DFT results

DFT-PBEsol gives trigonal Pt<sub>2</sub>RhGe<sub>2</sub> [P-3m1] a lowest ω<sub>opt</sub>(Γ) (< 0 if imaginary) of 36.49 cm^-1.

r2SCAN with HSE06 band edges predicts that a H vacancy in tetragonal CdRb<sub>2</sub>CsH<sub>5</sub> [I4/mcm] (equilibrated with the material's decomposition phases, lattice site 4c (0, 0, 0)) (remark: further charges may be stable) has a formation energy (charge +1, Fermi level at VBM) of -1.85 eV, a formation energy (charge 0, Fermi level at VBM) of 0.71 eV and a formation energy (charge -1, Fermi level at VBM) of 4.62 eV.

DFT-r2SCAN gives monoclinic Cu<sub>2</sub>P<sub>7</sub> [C2/m] a high-frequency dielectric constant of 12.8, a phonon contribution to the static permittivity of 0.32, a refractive index n of 3.58, a linear birefringence of 0.045, an electronic zero-frequency reflectivity R(0) of 0.317 and an electronic polarisability of 30.4 Å³ per formula unit.

r2SCAN+rVV10 predicts that rock salt-structured TaC(001) covered by Bi(0001) has a work of interfacial separation per unit area of 0.710 J/m², a metal–substrate work of adhesion W<sub>a</sub> (not exceeding 2σ_metal) of 0.622 J/m², a wetting angle θ of 0 deg and an interface spacing of 2.91 Å.

r2SCAN shifted to the HSE06 gap predicts that trigonal Ra<sub>2</sub>H<sub>3</sub>Cl [P-3m1] has an ordinary refractive index at 589 nm of 2.00 and a c-axis refractive index at 589 nm of 1.94.

r2SCAN+rVV10 gives the (101) facet of tetragonal NbSr<sub>2</sub>O<sub>4</sub> [I4/mmm] a WF of 2.61 eV.

DFT-r2SCAN gives Hf6PtAl2 [P-62m] (-2% biaxial strain in the (11-20) plane) (remark: without LO-TO splitting) a maximum zone-center phonon frequency (no LO-TO splitting) of 334 cm^-1.

DFT-r2SCAN gives tetragonal InRh<sub>2</sub>Si [P4/mmm] a ρλ figure of merit along the worst transport axis of 17.1 ×10⁻¹⁶ Ω m².

DFT-r2SCAN predicts that tetragonal PtRhNiCo [I-4m2] has a L* of 87, a CIELAB a* of 2, a CIELAB b* (+ yellow, − blue) of 2 and a C* value in CIELAB color space of 3.

Experimentally, unstrained ZrSi (B27, Pnma) has a band gap of 0 eV (metallic, no gap). DFT-HSE06 predicts that beta-ZrSi [Cmcm] (-1.2% [010] uniaxial strain) has a calculated VBM–CBM gap of 0.00 eV.

r2SCAN+SOC gives a La dopant on a Nb site in AlB2-type NbB<sub>2</sub> (sublattice concentration 1/8) a mean density of states in a window of roughly ±0.4 eV centred on E<sub>F</sub> of 0.337 states/eV per atom.

r2SCAN+rVV10 with HSE06 band edges predicts that Pd(111) on La2SiO5(100) (X1 oxyorthosilicate structure) has a Schottky barrier to the conduction band of 3.60 eV.

r2SCAN with HSE06 band edges predicts that Na on C's site in 4H-SiC [P63mc] (site 2b at 1/3 2/3 0.44) has a number of unpaired electrons (q = +3) of 0.00, a number of unpaired electrons (q = +2) of 1, a number of unpaired electrons (q = 0) of 1 and a number of unpaired electrons (q = -1) of 0.00.

r2SCAN+U shifted to the HSE06 gap gives rhombohedral MnCaSr<sub>3</sub>O<sub>6</sub> [R-3c] a static index of refraction (electronic only) of 2.01, a high-frequency dielectric constant of 4.05, a real refractive index (589 nm) of 2.08, a Δn (long-wavelength limit) of 0.043, a double refraction for 589 nm light of 0.050 and an Abbe value of 21.

In the lab, Ni2CaSi (P63/mmc) shows a volume of 17.16 Å³/atom (diffraction). DFT-r2SCAN gives hexagonal Ni<sub>2</sub>CaSi [P6<sub>3</sub>/mmc] an average volume per atom of 16.7 Å^3/atom.

DFT-r2SCAN gives tetragonal IrBa<sub>2</sub>KO<sub>4</sub> [I4/mmm] a spacing between the uppermost valence band and the next one of like spin of 0.30 eV.